First-principles data

Sc₃B₃N (P3̄m1), spin-unpolarized
functional: r2SCAN
formation enthalpy: -1.2 eV per atom

double perovskite Ca₃WO₆
functional: HSE06
calculated VBM–CBM gap: 4.7 eV
experimental value: band gap = 3.6 eV (powder, diffuse reflectance)

Ni₁₄GeAs (P4/mmm)
functional: r2SCAN
Ni 3d partial density of states at the Fermi level per eV per Ni atom: 1.04
Ge 4s partial density of states at the Fermi level per eV per Ge atom: 0.066
Ge 4p partial density of states at the Fermi level per eV per Ge atom: 0.20
As 4s partial density of states at the Fermi level per eV per As atom: 0.078
As 4p partial density of states at the Fermi level per eV per As atom: 0.26

Mg₂FeNb₂O₈ (C2/c)
functional: r²SCAN+U shifted to the HSE06 gap
calculated onset energy in excess of the band gap E_g: 0.27 eV
energy at which direct absorption first reaches 10 per micrometre: 4.14 eV
coefficient of direct absorption for 589 nm light: 0.00 per μm
theoretical maximum power conversion efficiency of a 0.5 μm thick solar cell from direct absorption: 4.9 %

Mn₂CoGa (P4mm), lattice fixed to that of Mn₂CoAl
functional: PBEsol+SOC
calculated VBM–CBM gap: 0.0 eV
experimental value: unstrained Mn2CoGa (F-43m): band gap = 0 eV (metallic, no gap)

Pd₂OF₂ (I4₁/amd), n-type conduction
functional: HSE06 + spin-orbit coupling
Seebeck coefficient at 600 K and a carrier concentration of 1e+18 cm⁻³: -771 μV K⁻¹
Seebeck coefficient at 600 K and a carrier concentration of 1e+19 cm⁻³: -573 μV K⁻¹
Seebeck coefficient at 600 K and a carrier concentration of 1e+20 cm⁻³: -374 μV K⁻¹
Seebeck coefficient at 600 K and a carrier concentration of 1e+21 cm⁻³: -174 μV K⁻¹

NiInCr₄S₈ (F4̄3m)
functional: r2SCAN
separation of the two highest valence bands in the VBM spin channel: 0.00 eV

LaNi2In5 (Immm)
functional: r2SCAN
La 5d partial density of states at the Fermi level per eV per La atom: 0.53
La 4f partial density of states at the Fermi level per eV per La atom: 0.11
Ni 3d partial density of states at the Fermi level per eV per Ni atom: 0.39
In 5s partial density of states at the Fermi level per eV per In atom: 0.041
In 5p partial density of states at the Fermi level per eV per In atom: 0.21